DFT results

Formula & Space group & Case & Method & Remark & Result & experiment \\
\hline
lanthanum rhodium palladium arsenide La2Rh4PdAs3 & #115 & - & DFT-r2SCAN & - & nearest neighbours (Rh–As) 2.36 Å; nearest neighbours (Rh–Pd) 2.61 Å; nearest neighbours (La–Rh) 3.11 Å & - \\
orthorhombic Sr2ScGaO5 & - & at a temperature of 300 K & DFT-r2SCAN & - & cubic forces at classical thermal displacements percent of harmonic 17; four phonon percent of heat carrying phonons scattering 11; tunnelling percent of conductivity 19 & - \\
BiSbTeSe2 & R3m & - & B3LYP & it relaxed far from the starting structure & lattice constant a 4.266 Å; lattice constant c 43.291 Å & a = 4.16, c = 29.41 Å (powder XRD of crushed crystals) \\
SrLaPt2P2 & P63/mmc & - & DFT-r2SCAN & - & colour CIELAB (L*) 67; colour CIELAB (a*) 2; colour CIELAB (b*) 6; colour CIELAB (C*) 6 & - \\
neodymium rhenium carbide Nd2ReC2 & #62 & - & DFT-r2SCAN & - & elastic constant (C44) 46.0 GPa; elastic constant (C55) 70.9 GPa; elastic constant (C66) 57.4 GPa & - \\
Ba2Au & Cmce & - & PET-MAD-S 1.6 (machine-learned potential) & without LO-TO splitting & highest zone-center phonon frequency 95 cm⁻¹ & - \\
strontium lanthanum chromium oxide SrLa3Cr4O12 & #8 & (001) surface plane, outermost layer SrLaO2, subsurface O and, on the other side, outermost layer O, subsurface Cr2O2, O and La2O2 & DFT-r2SCAN & - & mean surface energy 1.41 J/m²; mean tensile surface stress averaged over directions 1.9 N/m & - \\
Y-Mg-Ag-Au compound Y3Mg3AgAu2 & #189 & (11-21) surface plane, outermost layer MgAg, subsurface Y & DFT-r2SCAN & - & work function 3.7 eV & - \\
SrAg2SnSe2S2 & #5 & - & DFT-r2SCAN & - & powder d 9.83 pm/V; largest d with pump and harmonic polarised alike 16.0 pm/V; Miller ratio 0.046 pm/V & - \\
CuGaSeS & #24 & Ga_Cu & DFT-HSE06 & further charges may be stable & transition level above valence band (+2/0) 1.23 eV; transition level below conduction band (+2/0) 0.52 eV & - \\
Rb2PtI2Cl4 & #139 & - & r²SCAN + SOC & - & valence spin splitting 0.00 meV; valence spin splitting coefficient α 0.00 eV Å; conduction spin splitting 0.00 meV; conduction spin splitting coefficient α 0.00 eV Å & - \\
cubic SrSe(100) grown on rhombohedral Bi2Te3(0001) & - & - & r²SCAN+rVV10 with HSE06 band edges & - & valence offset (film less substrate) 0.136 eV; conduction offset (film less substrate) 2.81 eV & - \\
rubidium cadmium thallium chloride RbCdTlCl6 & #149 & - & MS-PBEl & - & mean electron effective mass 1.25 electron masses & - \\
potassium cobalt bromide K2CoBr5 & #107 & - & r²SCAN+U+rVV10 & - & hole mass (in the ab plane) 0.39 m_e; hole mass (along c) 1.3 m_e & - \\
zirconium titanium carbide ZrTiC & #216 & (100) surface plane & DFT-r2SCAN & - & work function 3.6 eV & - \\
barium zirconium lead oxide Ba4Zr3PbO12 & #229 & - & r²SCAN+rVV10 & doubtful & hole mass (harmonic mean over directions) 1.267 m_e & - \\
Cd2PtSn & Cmc21 & - & TM & - & calculated band gap 0.0 eV & - \\
CdGeAsP & #9 & Al_Ge & DFT-HSE06 & - & transition level above valence band (0/-1) 0.01 eV; transition level below conduction band (0/-1) 1.01 eV & - \\
C24H20BCs & I-42m & - & r²SCAN+rVV10 & - & shear modulus 4.1 GPa; Young's modulus 10.6 GPa; Poisson ratio 0.30; density 1.49 g/cm³; hydrostatic bulk modulus 8.8 GPa; universal anisotropy index 2.1 & - \\
Zr2In2Si3Te & #11 & - & r²SCAN+rVV10 & - & density 6.00 g/cm³; cohesive energy 4.85 eV/atom; states at Fermi level 0.26 per eV per atom & - \\
HfMn6GaSn5 & P-6m2 & - & DFT-r2SCAN & - & calculated band gap 0.0 eV & - \\
BaAlAgGe2 & I-4m2 & - & PET-OMAD-S (machine-learned potential) & - & lowest optical phonon at the zone centre (negative if imaginary) -45.36 cm⁻¹ & - \\
Rh3IrO6 & R3 & - & DFT-r2SCAN & - & density 9.27 g/cm³; energy above competing phases 92 meV/atom; cohesive energy 4.85 eV/atom & - \\
NiTeF6 & #148 & - & r²SCAN+U & - & net magnetic moment 0.0 μB per atom & - \\